First-principles data

With r2SCAN+rVV10, we obtain for Gd(OH)2Br (P2_1/m, #11) a Curie Weiss temperature of -2.2 K. With r²SCAN, we obtain for Nb7Ni6 (R-3m) a Curie Weiss temperature of 40 K. With r²SCAN, we obtain for VRu3 (P6_3/mmc, #194) a Curie Weiss temperature of 168 K. Calculations on CaTi4O8 (C2/m, #12) with r2SCAN+U yield a Curie Weiss temperature of 78 K. Calculations on alluaudite-like AgNi3(HPO4)2(PO4) with r2SCAN+U yield a Curie Weiss temperature of -6.2 K. With r²SCAN, we obtain for Sc6MgZr (P4/mmm, #123) a Curie Weiss temperature of 217 K. With r²SCAN, we obtain for Rb8Fe2O7 (P2_1/c, #14) a Curie Weiss temperature of -376 K. Calculations on KMnSnCl5 (C2/c, #15) with r2SCAN+U+rVV10 yield a Curie Weiss temperature of -5.3 K. With r2SCAN+rVV10, we obtain for C12H10CoN4O6V2 (P-1, #2) a Curie Weiss temperature of -22 K. Calculations on RbCoF4 (P-1, #2) with r2SCAN+U yield a Curie Weiss temperature of -2.2 K. Calculations on NiV2O6 (P-31m) with r2SCAN+U (remark: Some of its fitted couplings may be false, so none of these values can be relied on) yield a Curie Weiss temperature of -52 K. Experimentally, NiV2O6 (P-1) has a Curie-Weiss temperature of 6.8 K (for Ni, from a Curie–Weiss fit, on a polycrystal). With r²SCAN, we obtain for Cr23C6 (Fm-3m, #225) a Curie Weiss temperature of -2710 K. Calculations on ZnCoSnF6 (P312, #149) with r2SCAN+U yield a Curie Weiss temperature of -2.1 K. Calculations on Gd4CrOS6 (Cc, #9) with r²SCAN yield a Curie Weiss temperature of -26 K. Calculations on Cs4PtP2 (R-3m) with r2SCAN+rVV10 yield a Curie Weiss temperature of -116 K. Calculations on Ba4Cu3TiO9 (Pm-3n, #223) with r²SCAN yield a Curie Weiss temperature of -376 K. Calculations on Sc3FeGa3Ge2 (P-62m, #189) with r²SCAN (remark: The state that began with all its spins parallel has lost its moments, and lies 54 meV per spin above this order in r2SCAN, which is far less than parallel spins do in the model. So its spins don't follow the model, and none of these values can be relied on) yield a Curie Weiss temperature of -701 K. With r²SCAN, we obtain for TlRuOCl4 (C2/m, #12) (remark: The state that began with all its spins parallel has lost its moments, and lies 44 meV per spin above this order in r2SCAN+rVV10, which is far less than parallel spins do in the model. So its spins don't follow the model, and none of these values can be relied on) a Curie Weiss temperature of -863 K. With r2SCAN+U+rVV10, we obtain for RbCoMnCl6 (P1, #1) a Curie Weiss temperature of 9.8 K. With r2SCAN+U, we obtain for mangangordonite (MnAl2(PO4)2(OH)2·8H2O) a Curie Weiss temperature of -0.042 K. With r2SCAN+U, we obtain for cubic Rb2MnF6 a Curie Weiss temperature of -1.3 K. Calculations on BaMnBiF (P4/nmm, #129) with r²SCAN yield a Curie Weiss temperature of -1470 K. Calculations on TiNiIn (P-62m, #189) with r²SCAN yield a Curie Weiss temperature of 105 K. Calculations on KAg2F4 (C2/c, #15) with r²SCAN yield a Curie Weiss temperature of -31 K.